Compound & Symmetry & System & Theory & Remark & Highest zone-center phonon [cm⁻¹] & experiment \\
\hline
monoclinic MnAsSe$_4$ & No. 12 & - & r²SCAN+rVV10 & without LO-TO splitting & 297 & - \\
orthorhombic Zn$_3$CdSeTe$_3$ & No. 38 & +1% biaxial strain in the (010) plane & PBEsol & without LO-TO splitting & 194 & - \\
CuPt & P4/mmm & - & LDA & without LO-TO splitting & 247 & - \\
trigonal HfIn$_2$F$_6$ & No. 164 & - & r²SCAN+rVV10 & has imaginary modes; without LO-TO splitting & 626 & - \\
β-GeSe$_2$ & No. 14 & - & r²SCAN+rVV10 & without LO-TO splitting & 334 & - \\
rhombohedral Sn$_2$RbKO$_3$ & No. 166 & - & MACE-MPA-0 (machine-learned potential) & without LO-TO splitting & 580 & - \\
monoclinic PS$_2$ & No. 5 & - & r²SCAN+rVV10 & without LO-TO splitting & 499 & - \\
RhO2F6 & P-1 & at 4 GPa & r²SCAN+D3(BJ) & without LO-TO splitting & 1668 & - \\
monoclinic InB$_3$P$_3$As & No. 8 & - & PET-OMat-S (machine-learned potential) & without LO-TO splitting & 687 & - \\
tetragonal In$_2$SbSe & No. 123 & - & PET-OMAD-S (machine-learned potential) & without LO-TO splitting & 159 & - \\
γ-Ca$_2$SiO$_4$ & - & - & r2SCAN & without LO-TO splitting & 935 & - \\
VMo3Se8 & P-6m2 & - & PBEsol+U & without LO-TO splitting & 362 & - \\
Ba2NiAs2 & I4/mmm & - & PET-OMat-S (machine-learned potential) & without LO-TO splitting & 357 & - \\
Hf2N2Se & P-3m1 & - & r2SCAN & without LO-TO splitting & 599 & - \\
2H-YCuO2 & P63/mmc & - & PBEsol & without LO-TO splitting & 730 & - \\
tetragonal ZnPd$_5$As & No. 123 & on the lattice of Pd5ZnP & PBEsol & without LO-TO splitting & 276 & - \\
cubic Ca$_4$Po$_3$Te & No. 221 & - & PBEsol & without LO-TO splitting & 163 & - \\
NiAs-type AlAs & P63/mmc & - & GFN1-xTB (tight binding) & doubtful: it relaxed to a cell whose proportions differ from the given one's by over 8%; without LO-TO splitting & 282 & AlAs (zinc blende, F-43m): highest zone-centre phonon 363 cm⁻¹ (Raman) \\
hexagonal Nb$_3$ScO$_6$ & No. 193 & - & r²SCANh & without LO-TO splitting & 727 & - \\
tetragonal InLi$_5$F$_8$ & No. 119 & - & r2SCAN & without LO-TO splitting & 566 & - \\
orthorhombic NiMn$_3$Lu$_2$Ge$_4$ & No. 21 & - & r2SCAN & doubtful; without LO-TO splitting & 294 & - \\
tetragonal Ag$_4$NaCl$_5$ & No. 139 & +1.5% uniaxial strain along [001] & r2SCAN & without LO-TO splitting & 198 & - \\
CdY2SiO6 & R-3 & on the lattice of CdLa2SiO6 & SevenNet-l3i5 (machine-learned potential) & without LO-TO splitting & 653 & - \\
cubic GaCo$_2$Zn & No. 225 & - & PET-OMat-S (machine-learned potential) & without LO-TO splitting & 248 & - \\
La4Ge3S12 & R3c & - & r2SCAN & without LO-TO splitting & 416 & - \\
hexagonal AlNaSi & No. 187 & - & GAM & without LO-TO splitting & 464 & - \\
orthorhombic Ru$_5$Nb & No. 65 & on the lattice of NbNi5 & r2SCAN & without LO-TO splitting & 354 & - \\
tetragonal Tl$_2$ZnSe$_4$ & No. 111 & - & PBEsol & without LO-TO splitting & 205 & - \\
cubic HgNaRb$_2$F$_6$ & No. 225 & - & PBEsol & without LO-TO splitting & 447 & - \\
trigonal AgC$_2$N$_3$ & No. 152 & +3% uniaxial strain along [1-100], other dimensions held & PBEsol & without LO-TO splitting & 2374 & - \\
tetragonal Pd$_2$HfMg & No. 123 & - & PBEsol & without LO-TO splitting & 265 & - \\
D03 GaFe$_3$ & - & +4.5% shear strain between [001] and [110] & SevenNet-l3i5 (machine-learned potential) & without LO-TO splitting & 259 & - \\